{"compound": "Ta2Se2S", "space_group": "R3m, No. 160", "method": "r²SCAN+rVV10", "barrier height for layer gliding [meV/Å^2]": 1.64}
{"compound": "ZnInGaS4", "space_group": "I-4", "method": "r²SCAN+rVV10", "theoretical density [g/cm3]": 4.08, "E_coh per atom [eV/atom]": 3.66}
{"compound": "YZnAsO", "space_group": "P4/nmm", "experimental value": "band gap 1.9 eV (optical)", "method": "HSE06", "computed min. direct gap [eV]": 1.81}
{"compound": "Bi2TlCsS4", "space_group": "R-3m, No. 166", "method": "r²SCAN+rVV10", "V/N [Å^3/atom]": 28}
{"compound": "Tc2VLiO6", "space_group": "R3, No. 146", "method": "r²SCAN+U", "energy of the lowest non-ferromagnetic order relative to the ferromagnetic state [meV per magnetic atom]": -129}
{"compound": "AuCuLi2O4", "space_group": "P42/mnm, No. 136", "method": "r2SCAN", "theoretical density [g/cm3]": 6.59, "energy above the convex hull of competing phases [meV per atom]": 26, "E_coh per atom [eV/atom]": 3.86}
{"compound": "WTaKO6", "space_group": "Cm, No. 8", "method": "r2SCAN", "enthalpy of formation [eV/atom]": -2.6}
{"compound": "HgBi2S4", "space_group": "C2/m, No. 12", "experimental value": "HgBi2S4 (grumiplucite, C2/m): density 7 g/cm³ (calculated from X-ray cell)", "method": "r²SCAN+rVV10", "theoretical density [g/cm3]": 6.46, "E_coh per atom [eV/atom]": 2.93}
{"compound": "Eu2AuAs", "space_group": "Fm-3m", "method": "PBE", "magnetization M [μB per atom]": 3.5}
{"compound": "HfSc2CaO6", "space_group": "R3, No. 146", "method": "r2SCAN", "theoretical density [g/cm3]": 5.41, "E_coh per atom [eV/atom]": 7.07}
{"compound": "LiAlF4", "space_group": "Cmc21", "method": "r2SCAN", "theoretical density [g/cm3]": 2.81, "E_coh per atom [eV/atom]": 5.05}
{"compound": "TiRhIrAl", "space_group": "P4mm", "system": "on the lattice of TiRhCoAl", "method": "r2SCAN", "average DOS within approximately ±0.2 eV of the Fermi level [states/eV per atom]": 0.735, "avg. Fermi velocity v_F [10⁵ m/s]": 3.256, "direction-averaged Drude plasma frequency [eV]": 4.478, "in-plane Drude plasma frequency [eV]": 5.187, "intraband plasma energy for polarisation parallel to the c axis [eV]": 2.522, "directionally averaged resistivity–mean free path product [10⁻¹⁶ Ω m²]": 10.16}
{"compound": "BaHgO2", "space_group": "R-3m", "system": "-1% biaxial strain in the (0001) plane", "experimental value": "unstrained BaHgO2 (P6322): volume 20.59 Å³/atom (diffraction)", "method": "PET-MAD-S 1.6+D3(BJ) (machine-learned potential)", "V/N [Å^3/atom]": 23}
{"compound": "Mn2LaLiO6", "space_group": "Pmc21, No. 26", "method": "r2SCAN", "magnetization M [μB per atom]": 0.0}
{"compound": "NaAs3", "space_group": "R-3m, No. 166", "method": "PBEsol", "V/N [Å^3/atom]": 33}
{"compound": "RbAuBr3", "space_group": "C2/m", "method": "r²SCAN+rVV10", "theoretical density [g/cm3]": 5.35, "energy above the convex hull of competing phases [meV per atom]": -6, "E_coh per atom [eV/atom]": 2.78}
{"compound": "Cs2NaErCl6", "space_group": "Fm-3m", "method": "r²SCAN+rVV10", "remark": "4f levels left out", "computed band gap E_g [eV]": 5.8}
{"compound": "fluorite-type mercuric fluoride", "system": "under uniaxial strain of -2.4% in the [111] direction", "method": "PBEsol", "lowest zone-centre optic mode frequency (negative when imaginary) [cm-1]": 182.3}
{"compound": "Y4P3S", "space_group": "Pm-3m, No. 221", "method": "LDA", "V/N [Å^3/atom]": 21}
{"compound": "InAc2Se4I", "space_group": "Pbam, No. 55", "method": "r2SCAN", "magnetization M [μB per atom]": 0.0}
{"compound": "BSeBr", "space_group": "P21, No. 4", "method": "r²SCAN+D4", "magnetization M [μB per atom]": 0.0}
{"compound": "AgInS2", "space_group": "R-3m", "method": "PBE", "magnetization M [μB per atom]": 0.0}
{"compound": "Hg2CuMg3Sr3", "space_group": "P-62m, No. 189", "method": "PBEsol", "direction-averaged CLTE (PBEsol, full QHA, T = 300 K) [×10⁻⁶ K⁻¹]": 25.7, "fraction of the positive contribution to thermal expansion canceled by modes with negative Grüneisen parameters at 300 K (PBEsol) [%]": 0.0, "PBEsol adiabatic pressure derivative of temperature (∂T/∂p)_S at 300 K [K/GPa]": 13.3}
{"compound": "SnCoNb", "space_group": "F-43m, No. 216", "experimental value": "thermal conductivity 9.8 W/(m K) (polycrystal, 323 K, less the electrons' part, laser flash)", "method": "PBEsol", "lowest zone-centre optic mode frequency (negative when imaginary) [cm-1]": 212.8, "orientation-averaged phonon thermal conductivity at 300 K [W/m-K]": 20.45, "lattice thermal conductivity (κ_xx + κ_yy + κ_zz)/3 at 300 K with one isotope per element [W/m-K]": 21.01}
{"compound": "Ga2NbZr3", "space_group": "P-3m1, No. 164", "method": "isotropic Eliashberg theory in PBEsol", "superconducting critical temperature T_c from the isotropic Eliashberg equations [K]": 4.4}
{"compound": "FeTiO3", "space_group": "P1", "method": "r²SCAN+U", "computed band gap E_g [eV]": 1.2}
{"compound": "SrCd4", "space_group": "I4/mmm", "method": "PBE", "average DOS within approximately ±0.2 eV of the Fermi level [states/eV per atom]": 0.521}
{"compound": "Pt3Hg2O8", "space_group": "R-3m, No. 166", "method": "r2SCAN", "V/N [Å^3/atom]": 13}
{"compound": "NiSi2P3", "space_group": "Cc", "method": "r2SCAN", "theoretical density [g/cm3]": 3.35, "energy above the convex hull of competing phases [meV per atom]": 27, "E_coh per atom [eV/atom]": 4.32, "N(E_F) [per eV per atom]": 0.39}
{"compound": "NaAg2", "space_group": "Fd-3m", "method": "PET-OMAD-S (machine-learned potential)", "enthalpy of formation [eV/atom]": 0.0}
{"compound": "sodium oxalate", "space_group": "Fddd, No. 70", "experimental value": "Na2C2O4 (P21/c): volume 11.92 Å³/atom (295 K, diffraction)", "method": "r2SCAN", "V/N [Å^3/atom]": 12}
{"compound": "PbHgO2", "space_group": "R-3m", "method": "PBE", "lowest zone-centre optic mode frequency (negative when imaginary) [cm-1]": 41.79}